crystal & space group & system & method & calculated band gap [eV] & measured \\
\hline
Sn$_2$HfO$_6$ & P4$_2$/mnm & - & DFT-HSE06 & 4.2 & - \\
Cu$_2$V & I4/mmm & - & HISS & 0.0 & - \\
SnZrSe$_4$ & P$\bar{3}$m1 & - & DFT-HSE06 & 0.9 & - \\
FeNaO$_2$ & P2/c & - & DFT-HSE06 & 3.0 & - \\
Al$_2$Ir$_3$Nb & P4/mmm & - & DFT-r2SCAN & 0.0 & - \\
CuF3 & C2/m & -1.6% biaxial strain in the (001) plane & LDA+U & 1.4 & - \\
CsTlUBr6 & P-31c & - & DFT-HSE06 & 3.0 & - \\
ordered Ca$_{0.5}$Sr$_{0.5}$ZrO$_3$ & I$\bar{4}$2m & at 4 GPa & evGW@r²SCAN & 6.4 & - \\
Zr$_6$O$_{11}$ & Pmm2 & - & GW (G0W0 from r²SCAN) & 1.4 & - \\
Gd$_2$GeO$_5$ & P2$_1$/c & - & DFT-HSE06 & 5.6 & - \\
CdZn5Se4Te2 & P31m & - & PBEsol0 & 2.3 & - \\
chalcopyrite SnCdP$_2$ & - & - & DFT-HSE06 & 1.2 & band gap = 1.17 eV (chalcopyrite) \\
CrAg$_2$H$_2$F$_8$ & C2/m & - & r²SCAN+U & 0.0 & - \\
V$_3$SeCl$_7$ & Cm & - & DFT-HSE06 & 2.3 & - \\
VNb$_3$O$_8$F$_4$ & Pmm2 & - & DFT-r2SCAN & 2.0 & - \\
PaMnPbO$_6$ & C2 & - & DFT-r2SCAN & 1.2 & - \\
Rh$_3$Ni$_2$Y & P6/mmm & - & DFT-r2SCAN & 0.0 & - \\
Ti$_5$Ge$_2$Bi & I4/mcm & - & DFT-r2SCAN & 0.0 & - \\
BiBSe$_3$O$_9$ & P2$_1$/c & - & DFT-HSE06 & 4.7 & - \\
Al$_4$MgSr & F$\bar{4}$3m & - & HSE12s & 0.0 & - \\
L12 Ni3Sn & Pm-3m & - & WC & 0.0 & Ni3Sn (P63/mmc): band gap = 0 eV (metallic, no gap) \\
AlLi$_3$N$_2$ & Ia$\bar{3}$ & - & DFT-HSE06 & 4.2 & band gap = 4.4 eV (cubic) \\
D022 Al$_3$V & - & - & optB88-vdW & 0.0 & - \\
Sn$_3$Te$_2$Se & Pnma & - & DFT-HSE06 & 0.5 & - \\
Cd$_4$SnSe$_5$ & I$\bar{4}$ & +3% biaxial strain in the (001) plane & DFT-HSE06 & 1.9 & - \\
Mo$_3$Zr$_3$Ge$_2$Si & P$\bar{6}$2m & - & DFT-HSE06 & 0.0 & - \\
NiAlF6 & R-3 & - & PBEsol+DMFT & 4.7 & - \\
MoTl$_2$O$_6$ & C2/c & - & DFT-r2SCAN & 1.0 & - \\
LaAsS$_4$ & I4$_1$/a & - & PBEsol0 & 2.0 & - \\
MnKRbBr$_4$ & P2$_1$/m & - & DFT-HSE06 & 4.9 & - \\
AgTiF$_6$ & P$\bar{1}$ & +1.5% biaxial strain in the (001) plane, other dimensions held & DFT-HSE06 & 2.6 & - \\
ordered KAl$_{0.5}$Ga$_{0.5}$Se$_2$ & C2 & - & RS-DDH & 4.0 & - \\